Simulation summary

| formula | space group | case | measured | method | remark | result |
|---|---|---|---|---|---|---|
| La2Hf2O5Se2 | I4/mmm | - | - | r2SCAN meta-GGA | - | bulk over shear modulus 2.07; longitudinal sound speed 5.11 km/s; transverse sound speed 2.77 km/s; mean sound speed 3.09 km/s; Debye temperature 347 K; minimum lattice thermal conductivity 0.84 W/(m K) |
| monoclinic Hg2Cd2Mg2Te5S | C2, #5 | - | - | r2SCAN meta-GGA | - | hole mass (harmonic mean over directions) 0.237 m_e; shear modulus (Hill average) 14.40 GPa; Young's modulus (Hill average) 38.74 GPa; highest zone-centre vibration of the computed cell 308.0 cm⁻¹; energy of mixing from MgCdHgS3 and MgCdHgTe3 in the Imm2 structure -3.961 meV/atom; Poisson's ratio (Hill average) 0.345 |
| andremeyerite Fe2BaSi2O7 | - | - | - | r²SCAN+U | - | electron mass (at 4° from the normal to the bc plane) 0.46 m_e; electron mass (across that direction) 0.52 m_e |
| Ag3GaAl2 | P21/m | - | - | r2SCAN meta-GGA | - | volume 16.6 Å³ per atom |
| amorphous Si53Sc27Al20 oxide | - | - | - | a learned potential | - | density 2.680 g/cm³; number density 73.578 atoms/nm³; mean coordination of the cations 4.472 |
| Ti2WAl2 | P4/mbm | - | - | DFT (PBEsol) | - | lowest optical phonon at the zone centre (negative if imaginary) 70.78 cm⁻¹ |
| monoclinic C16H15NOS | Cc, #9 | - | - | r²SCAN+rVV10 | - | nearest neighbours (C–H) 1.08 Å; nearest neighbours (C–O) 1.23 Å; nearest neighbours (C–N) 1.34 Å; nearest neighbours (C–C) 1.37 Å; nearest neighbours (C–S) 1.71 Å |
| tetragonal AlAg2BSe4 | I-4, #82 | - | - | DFT-LDA | - | mean electron effective mass 0.13 electron masses |
| Fm-3m HfO2(110) on Pca21 ZrO2(110) | - | - | - | r²SCAN+rVV10 | - | work of separation 3.97 J/m²; shortest distance across 2.11 Å; interface dipole -0.0367 eV |
| InHf2C MAX phase | P63/mmc, #194 | - | - | r²SCAN+SOC | The undoped crystal's own electrons and holes change the coefficient by 10 μV/K or more up to 10²¹ per cm³ at 300 K, up to 10²¹ at 600 K and up to 10²¹ at 900 K, and the second set's often at heavier doping and lower temperature too. Those values hang on the overlap, and on giving electrons and holes the same relaxation time. r2SCAN can close a real gap | undoped Seebeck coefficient (a, 300 K) 3 μV/K; undoped Seebeck coefficient (a, 900 K) 11 μV/K; undoped Seebeck coefficient (c, 300 K) -23 μV/K; undoped Seebeck coefficient (c, 600 K) -32 μV/K; undoped Seebeck coefficient (c, 900 K) -37 μV/K |
| trigonal GaInScN3 | P3m1, #156 | uniaxial strain ∥ [0001]: -0.75% | - | r2SCAN meta-GGA | - | volume 11.1 Å³ per atom |
| YMg2Ag2 | I4/mmm | - | - | r2SCAN meta-GGA | - | reflectance (450 nm) 61 %; reflectance (550 nm) 63 %; reflectance (633 nm) 64 %; reflectance (650 nm) 64 % |
| monoclinic PuNp2U3N6 | C2/m, #12 | - | - | HSE06 hybrid DFT | - | calculated band gap 0.00 eV |
| hexagonal Fr3OI | P63/mmc, #194 | - | - | r²SCAN+rVV10 | - | mean Bader charge (Fr) 0.76 e; mean Bader charge (O) -1.45 e; mean Bader charge (I) -0.83 e |
| hexagonal Ga2Mo2C | P63/mmc, #194 | - | bulk modulus = 139 GPa (synchrotron X-ray diffraction in a diamond anvil cell) | r2SCAN meta-GGA | - | bulk modulus 166 GPa |
| monoclinic YCN2F | P21/m, #11 | interstitial Y | - | r²SCAN with HSE06 band edges | - | unpaired electrons (charge +3) 0.00; unpaired electrons (charge +1) 0.00; unpaired electrons (charge 0) 1; unpaired electrons (charge -1) 0.00; unpaired electrons (charge -3) 0.00 |
| YGa6/Si(001) stack | - | - | - | r²SCAN with HSE06 band edges | this method failed its lab check | electron barrier 0.18 eV; hole barrier 0.94 eV |
| orthorhombic Ni13Tm4C4 | Cmmm, #65 | - | - | r2SCAN meta-GGA | - | interband ε2 (0.5 eV) 72; interband ε2 (0.75 eV) 49; interband ε2 (1 eV) 34; interband ε2 (1.25 eV) 27; interband ε2 (1.5 eV) 23; interband ε2 (2 eV) 19 |
| orthorhombic K5HCl4 | Immm, #71 | - | - | r²SCAN+rVV10 | - | energy above hull 11 meV/atom; cohesive energy 3.10 eV/atom; density 1.93 g/cm³ |
| tetragonal AgCoY2C | P4/mmm, #123 | - | - | r2SCAN meta-GGA | The state that began with all its spins parallel has lost its moments, and lies 36 meV per spin above this order in r2SCAN, which is far less than parallel spins do in the model. So its spins don't follow the model, and none of these values can be relied on | mean field temperature 477 K; magnon bandwidth 648 meV; fastest magnon speed 220 km/s |
| Sr2Pt3LiAs4 | P-4m2 | - | - | HSE06 hybrid DFT | - | calculated band gap 0.00 eV |
| Zn3SnF8 | Cm | - | - | r2SCAN meta-GGA | has imaginary modes; without LO-TO splitting | highest zone-center phonon frequency 566 cm⁻¹ |
| tetragonal SnRh5P | P4/mmm, #123 | - | - | r2SCAN meta-GGA | - | interband ε2 (3 eV) 15; interband ε2 (5 eV) 6.8 |
| orthorhombic Sn3Ti2O10 | Cmm2, #35 | - | - | r²SCAN+rVV10 | - | density 5.97 g/cm³; energy above competing phases 30 meV/atom; cohesive energy 5.74 eV/atom |
| monoclinic OsMg2Li3O6 | C2/m, #12 | - | - | r2SCAN meta-GGA | - | calculated least direct gap 1.58 eV; calculated band gap with spin-orbit coupling 1.31 eV |
| double perovskite TaNdSr2O6 | - | 300 K | - | r2SCAN meta-GGA | - | lattice thermal conductivity within one 100 nm grain (a) 1.9 W/(m K); lattice thermal conductivity within one 100 nm grain (b) 1.9 W/(m K); lattice thermal conductivity within one 100 nm grain (c) 1.8 W/(m K) |
| orthorhombic AlCs3Sb2 | Ibam, #72 | - | - | r²SCAN+rVV10 | - | electron mass (along a) 0.20 m_e; electron mass (along b) 0.27 m_e; electron mass (along c) 0.30 m_e |
| orthorhombic Mg2AsN3 | Cmc21, #36 | - | - | DD-r²SCANH | - | calculated band gap 4.93 eV |
| ZnSe2(100) (Pa-3) on KHgF3(100) (Pm-3m) | - | - | - | r²SCAN+rVV10 | - | work of separation 1.27 J/m²; shortest distance across 1.90 Å; interface dipole 0.175 eV |
| Pd3S(001) (Cmcm) on Ge2Sb2Te5(0001) (P-3m1) | - | - | - | r²SCAN+rVV10 | - | shortest distance across 2.57 Å; interface dipole 0.402 eV |
| tetragonal SnBeAg2S4 | I-4, #82 | Sn antisite on the Be site, in the growth regime where the defect forms most readily | - | r²SCAN with HSE06 band edges | further charges may be stable | formation energy with Fermi level in mid gap 1.15 eV |
| hexagonal Sn6V6La | P6/mmm, #191 | - | - | r2SCAN meta-GGA | - | states at Fermi level with spin-orbit coupling 0.53 per eV per atom |